C8H8N18O8 (P-1) by HSE06 hybrid DFT => computed electronic band gap 2.86 eV
Mo4Cu3 (Fmmm), on the lattice of Mo4Ag3 by HISS => computed electronic band gap 0.00 eV
CoB (cobalt monoboride) (Cmcm), under +3.38% shear between [010] and [100] by PBEsol+DMFT => computed electronic band gap 0.00 eV; vs experiment: unstrained CoB (Pnma): band gap 0 eV (a metal, no gap)
cubic LaAlO3 (Pm-3m) by DFT-LDA => computed electronic band gap 3.43 eV; vs experiment: LaAlO3 (perovskite, R-3c): band gap 5.6 eV
CaPdCuGa2 (I-4m2), under an applied pressure of 10 GPa by r2SCAN meta-GGA => computed electronic band gap 0.00 eV
Hf2TiN3 (Immm) by HSE06 hybrid DFT => computed electronic band gap 0.00 eV
SrSiF6 (strontium silicofluoride) (Fm-3m), at the lattice parameters of SrTiF6 by AM05 => computed electronic band gap 6.77 eV
BaAg2Te2O8 (C2) by HSE06 hybrid DFT => computed electronic band gap 2.63 eV
ottemannite (Sn2S3) (Pnma), +1.5% uniaxial strain along [010], other dimensions held by r²SCAN+rVV10 => computed electronic band gap 1.06 eV; vs experiment: unstrained Sn2S3 (Pnma): band gap 1.14 eV (powder, optical measurement)
NiWSe4 (P2/c) by BEEF-vdW => computed electronic band gap 0.00 eV
Cs3Tl(SeO4)2 (P-3m1) by HSE06 hybrid DFT => computed electronic band gap 5.02 eV
CrSeBr (chromium selenide bromide) (Pmmn) by HSE06 hybrid DFT => computed electronic band gap 1.06 eV
C14H18Cl2N6O6 (P-1) by HSE06 hybrid DFT => computed electronic band gap 4.38 eV
Mg2SnSiP4 (I-4) by HSE06 hybrid DFT => computed electronic band gap 2.33 eV
TaS4I (C2/c) by r²SCAN+rVV10 => computed electronic band gap 0.00 eV
BiSn4Se5 (I4) by r²SCAN+rVV10 => computed electronic band gap 0.00 eV
C (carbon) (Fd-3m), under +2.25% shear between [001] and [110] by evGW0@r²SCAN => computed electronic band gap 5.71 eV; vs experiment: C (diamond, Fd-3m): band gap 5.47 eV (undoped)
Zn8TeSe7 (F-43m) by HSE06 hybrid DFT => computed electronic band gap 2.13 eV
KAgCoCl6 (C2) by r²SCAN+U+rVV10 => computed electronic band gap 0.57 eV
Sr4PbS5 (I4/mmm), on the lattice of Sr4CaS5 by DFT (PBEsol) => computed electronic band gap 1.26 eV
BaMnGa2Ge (P4/mmm), (100) plane strained biaxially by -1.2% by WC => computed electronic band gap 0.00 eV
Ag6NiF12 (R-3) by HSE06 hybrid DFT => computed electronic band gap 0.00 eV
anatase hafnium(IV) oxide by HSE06 hybrid DFT => computed electronic band gap 6.13 eV; vs experiment: HfO2 (phase not stated): band gap 5.8 eV (approximate value)
Sr3Bi9Ta7SiO36 (P1) by r2SCAN meta-GGA => computed electronic band gap 2.71 eV